When monoclinic WF5 (C2/c) is calculated with r2SCAN+U+rVV10, the C44 is 12.1 GPa, the C55 is 23.5 GPa, the C66 is 12.7 GPa, the C15 is -8.6 GPa, the C25 is 1.7 GPa and the C35 is -24.3 GPa.

When Ti2Ga (P63/mmc) is measured, the formation enthalpy is -117 kJ/mol, or -0.4042 eV/atom (powder, 298 K, direct synthesis calorimetry). We ran revTPSS on hexagonal Ti2Ga (P6_3/mmc) and found that its ΔH_f is -0.47 eV atom⁻¹.

We ran r2SCAN+rVV10 on monoclinic CdGa2Cl8 (C2/m) and found that its mean phonon frequency ⟨ω⟩ for Cd atoms is 95 cm⁻¹, its mean phonon frequency ⟨ω⟩ for Ga atoms is 192 cm⁻¹ and its mean phonon frequency ⟨ω⟩ for Cl atoms is 177 cm⁻¹.

When monoclinic Na3Ca2US6 (C2/m) is calculated with r2SCAN meta-GGA, the E above hull is 0.0 meV atom⁻¹, the energy of cohesion is 4.45 eV atom⁻¹, the mass density is 3.49 g cm⁻³ and the ΔE_f with SOC is -1.913 eV atom⁻¹.

We ran HSE06 hybrid DFT on orthorhombic SrCaMnTiO6 (Pma2) and found that its size of the largest magnetic moment inside any manganese atomic sphere is 2.56 μ_B.

We ran r2SCAN+rVV10 on hexagonal Cs5NaAs2 (P6_3/mmc) and found that its E above hull is 29 meV atom⁻¹, its energy of cohesion is 1.84 eV atom⁻¹ and its mass density is 3.81 g cm⁻³.

We ran r2SCAN meta-GGA on monoclinic BaPd2S4 (P2_1/m) and found that its total (electronic + ionic) dielectric constant is 14.4.

We ran r2SCAN meta-GGA on BaSr3CaO5 (Cm) and found that its average bond length from Sr to its 6 closest atoms is 2.585 Å and its average bond length from Ca to its 6 closest atoms is 2.498 Å.